1. Rb2RhCl4F in P4/mmm: r²SCAN+rVV10 with independent particles and HSE06's gap, at 589 nm optical birefringence at λ = 589 nm (provided ħω is below the direct bandgap) 0.189, index of refraction at λ = 589 nm (if hν is below the direct bandgap) 1.78
2. manganese selenite in R3c: r²SCAN+U crystal density 4.73 g/cm3, E_hull (compound itself excluded from the hull) 107 meV atom⁻¹
3. vanadium(III) fluoride in Fd-3m: r²SCAN+U cell volume per atom 17.4 Å^3/atom; vs experimental value: VF3 (R-3c): volume = 12.95 Å³/atom (diffraction)
4. B1 yttrium arsenide, -3% biaxial strain in the (001) plane: PBEsol bulk resistivity at room temperature 16.7 μΩ·cm
5. Ta2CSi in Pmm2: r²SCAN electronic DOS in a window of about ±0.2 eV centered on the Fermi energy 0.521 states/eV per atom, average Fermi velocity 3.385 10⁵ m/s, polarization-averaged intraband plasma energy 3.880 eV, ρ × λ (directional average) 14.24 10⁻¹⁶ Ω m²
6. CaReF6 in Fm-3m: r²SCAN crystal density 3.81 g/cm3, E_coh per atom 4.92 eV atom⁻¹
7. rhombohedral lanthanum cobaltite: r²SCAN crystal density 7.41 g/cm3; vs experimental value: density = 7280 kg/m³ (298 K, theoretical density from lattice constants)
8. calcium thioaluminate in I-4: PW91 (remark: doubtful) effective mass of electrons 0.75 m0
9. Rh3CuSn2 in Cmmm: PBEsol heat of formation -0.33 eV atom⁻¹
10. magnesium sulfide in P3m1: r²SCAN crystal density 2.15 g/cm3, E_hull (compound itself excluded from the hull) 70 meV atom⁻¹, E_coh per atom 3.94 eV atom⁻¹; vs experimental value: MgS (Fm-3m): cohesive energy = 4.04 eV per atom (with the zero-point energy taken out); MgS (cubic, Fm-3m): density = 2.68 g/cm³ (298 K)
11. (001) NbMoAs2S4 surface in P2/m: r²SCAN vacuum work function 6.23 eV
12. BaAg4TeSe2 in Cmcm: r²SCAN+rVV10 cell volume per atom 25.0 Å^3/atom